Within PBEsol, zinc-blende Sn₀.₅Si₀.₅ is found to have a mean Gruneisen parameter ⟨γ⟩ (300 K) of 0.593, a Cp(300 K) of 22.46 J/(mol K) and an entropy at 298.15 K of 31.35 J/(mol K). zinc-blende cadmium sulphide (CdS) (pressurized to 2 GPa) was studied in PBEsol, where its mean Gruneisen parameter ⟨γ⟩ (300 K) equals 0.136, its Cp(300 K) equals 45.96 J/(mol K) and its entropy at 298.15 K equals 72.26 J/(mol K). When CdS (wurtzite, P63mc) at ambient pressure is measured, the Grüneisen parameter is -0.8 (low-temperature limit, from thermal expansion), the heat capacity is 47.4 J/(mol K) (298 K) and the standard entropy is 71 J/(mol K) (298 K). Within PBEsol, ordered Cd₀.₅Hg₀.₅Te in P4̄m2 is found to have a mean Gruneisen parameter ⟨γ⟩ (300 K) of 0.582, a Cp(300 K) of 49.00 J/(mol K) and an entropy at 298.15 K of 100.60 J/(mol K). cubic BaCl2 in Fm-3m was studied in PBEsol, where its mean Gruneisen parameter ⟨γ⟩ (300 K) equals 1.732, its Cp(300 K) equals 74.94 J/(mol K) and its entropy at 298.15 K equals 122.01 J/(mol K). In experiments on BaCl2 (Pnma), the heat capacity is 75.14 J/(mol K) and the standard entropy is 123.68 J/(mol K). Within PBEsol, zinc-blende ZnS in F-43m (at 2.5 GPa) is found to have a mean Gruneisen parameter ⟨γ⟩ (300 K) of 0.668, a Cp(300 K) of 44.70 J/(mol K) and an entropy at 298.15 K of 57.80 J/(mol K). Experimentally, ZnS (F-43m) at ambient pressure has a heat capacity of 46 J/(mol K) (298.15 K, evaluated table of thermochemical data). Experimentally, ZnS (sphalerite, F-43m) at ambient pressure has a standard entropy of 57.7 J/(mol K) (298.15 K). Experimentally, ZnS (zincblende, F-43m) at ambient pressure has a Grüneisen parameter of -0.14 (low-temperature limit, from thermal expansion). zinc-blende SiGe in F-43m was studied in PBE, where its mean Gruneisen parameter ⟨γ⟩ (300 K) equals 0.679, its Cp(300 K) equals 43.52 J/(mol K) and its entropy at 298.15 K equals 51.74 J/(mol K). Within PBEsol, ZnO in F-43m (at 6 GPa) is found to have a mean Gruneisen parameter ⟨γ⟩ (300 K) of 0.182, a Cp(300 K) of 39.28 J/(mol K) and an entropy at 298.15 K of 44.78 J/(mol K). In the lab, ZnO (P63mc) at ambient pressure shows a Grüneisen parameter of 0.81 and a standard entropy of 44 J/(mol K) (298 K). In the lab, ZnO (zincite, P63mc) at ambient pressure shows a heat capacity of 40.25 J/(mol K) (298 K). Within PBEsol, diamond cubic silicon (Si) (pressurized to 6 GPa) is found to have a mean Gruneisen parameter ⟨γ⟩ (300 K) of 0.086, a Cp(300 K) of 19.46 J/(mol K) and an entropy at 298.15 K of 19.36 J/(mol K). In the lab, Si (Fd-3m) at ambient pressure shows a Grüneisen parameter of 0.44 (298 K, heat capacity taken from Debye model, expansion and bulk modulus) and a standard entropy of 18.81 J/(mol K) (298.15 K, evaluated compilation). In the lab, Si (diamond, Fd-3m) at ambient pressure shows a heat capacity of 19.8 J/(mol K) (298 K).